PET-OMat-S (machine-learned potential) gives ordered Hf0.75Ti0.25RhSi [Pm] a V/N of 15.6 Å³/atom.
r²SCAN predicts that AgPN2 [I-42d] (P = 12 GPa) has a V/N of 10.5 Å³/atom.
r²SCAN predicts that Zr6MnSb2 [P-62m] has a V/N of 21.8 Å³/atom.
HSE gives Ge3C [R-3m] a V/N of 17.2 Å³/atom.
r²SCAN+rVV10 gives CsRb2InCl6 [P21/c] a V/N of 33.1 Å³/atom.
r²SCAN+rVV10 predicts that Cr2N [I41/amd] has a V/N of 9.3 Å³/atom. As measured, Cr2N (P-31m) has a volume of 9.97 Å³/atom (diffraction).
r²SCAN gives BaAg3F6 [Cmmm] a V/N of 18.1 Å³/atom.
PET-OMat-S (machine-learned potential) predicts that Cs2MnI6 [Fm-3m] has a V/N of 44.7 Å³/atom.
r²SCAN+U gives SrV3O8 [C2/m] a V/N of 14.1 Å³/atom.
GGA-PBEsol gives LuOH [F-43m] a V/N of 11.2 Å³/atom.
PET-OMAD-S (machine-learned potential) gives ordered Cd0.2Hg0.4Mg0.4Te [R3m] a V/N of 34.0 Å³/atom.
r²SCAN+rVV10 predicts that YRhGe [Pnma] has a V/N of 18.5 Å³/atom.
HSE predicts that RbPbRhF6 [F-43m] (P = 6 GPa) has a V/N of 13.7 Å³/atom.
GGA-PBEsol gives TaNiGe [Imm2] a V/N of 14.0 Å³/atom.
rev-vdW-DF2 predicts that LaC2 [Immm] has a V/N of 16.1 Å³/atom. As measured, LaC2 (I4/mmm) has a volume of 16.95 Å³/atom (diffraction).
r²SCAN predicts that GaMoO2 [P21/m] has a V/N of 11.8 Å³/atom.
r²SCAN predicts that BaMo3O10 [P21/c] has a V/N of 13.9 Å³/atom.
r²SCAN+U gives CoB2O4 [C2/c] a V/N of 7.9 Å³/atom.
r²SCAN gives Li2Pd5In2 [P4/mmm] a V/N of 15.5 Å³/atom.
r²SCAN+rVV10 predicts that Sb3O4F [Cc] has a V/N of 16.9 Å³/atom.
r²SCAN gives Na4Mn3TaS8 [R-3m] a V/N of 19.1 Å³/atom.
MS0 predicts that LiBeSb [F-43m] has a V/N of 17.9 Å³/atom. As measured, LiBeSb (P63mc) has a volume of 16.78 Å³/atom (diffraction).
GGA-PBEsol gives Ba3Sc2HfO9 [P-3m1] a V/N of 14.3 Å³/atom.
r²SCAN gives Al3BO6 [Pnma] a V/N of 8.2 Å³/atom.
r²SCAN predicts that Ga2Al7 [Immm] has a V/N of 16.1 Å³/atom.
HSE predicts that ordered Mg0.5Zn0.5Co2S4 [F-43m] ((111) biaxial strain, ε = -2%) has a V/N of 15.7 Å³/atom.
r²SCAN+rVV10 gives NpPd2Sb [P4/mmm] a V/N of 20.4 Å³/atom.
r²SCAN predicts that Hf3Ti3N5 [Cm] has a V/N of 11.5 Å³/atom.
GGA-PBEsol gives Sr4Ru2CoNiSi4 [P1] a V/N of 22.9 Å³/atom.
GGA-PBEsol predicts that Cu2HgSnS2Se2 [C2] has a V/N of 22.4 Å³/atom.
r²SCAN gives Ba3Ag2Zn [P4/mmm] a V/N of 34.1 Å³/atom.
r²SCAN predicts that SrPd2Ag10 [Fmmm] has a V/N of 18.8 Å³/atom.